With r²SCAN, we obtain for La3UO6Cl3 (#176) a hole effective mass in the ab plane of 1.8 m_0 and a c-axis hole mass mh,c of 1.6 m_0.

Calculations on the (100) surface of Ni7Si3 (C2/m) (6.0 Å film) with PBEsol yield a surface energy γ of 2.22 J/m^2.

Calculations on Ta2NbMo (#216) with r²SCAN yield a DOS at EF with SOC of 1.05 per eV per atom.

Calculations on TlCuPS3 (#14) with r²SCAN yield an electron DOS effective mass of 0.97 m_0, a conduction-band effective DOS at 300 K of 2.4e+19 cm⁻³, a gap to the next-higher conduction band of 0.00 eV, a hole mass of 4.9 m_0, a mh* (DOS) of 9.3 m_0 and a NV (300 K) of 7.2e+20 cm⁻³.

Calculations on YAlO3 (Pnma) with vdW-DF3-opt2 yield a compression modulus of 201 GPa. Experiment gives YAlO3 (Pnma) a bulk modulus of 192 GPa.

With r²SCAN, we obtain for TiNbMn2 (#225) a crystal density of 7.60 g/cc, a cohesive energy of the solid of 4.46 eV/atom and a N(EF) of 0.48 per eV per atom.

Calculations on Sc2Se2Te (Immm) (+0.5% biaxial strain in the (100) plane) with GW (G0W0@r²SCAN) yield a calculated band gap of 1.85 eV.

Calculations on Sc2Rh3Sn (#164) with r²SCAN yield an atomic volume of 16.4 Å3/atom.

Calculations on Mg2HgO3 (P2/m) with WC yield a density of electronic states g(E) within roughly 0.4 eV on either side of the Fermi level of 0.146 states/eV per atom.

With PBE, we obtain for Pb4V2O4(Se2O5)(SeO3)4 (Fdd2) a cell parameter a of 12.353 Å, a b-axis length of 26.101 Å and a c-axis length of 13.601 Å. When it is measured, a = 12.215, b = 25.029, c = 13.015 Å (296 K, diffraction, on the paper's own axes).

Calculations on La3Ga2Si4 (#12) with r²SCAN yield an elastic stiffness constant C46 of 9.9 GPa.

With r²SCAN, we obtain for BeCdSi2P4 (#82) a crystal density of 3.31 g/cc, an E_compound − E_competing phases of 48 meV/atom and a cohesive energy of the solid of 3.79 eV/atom.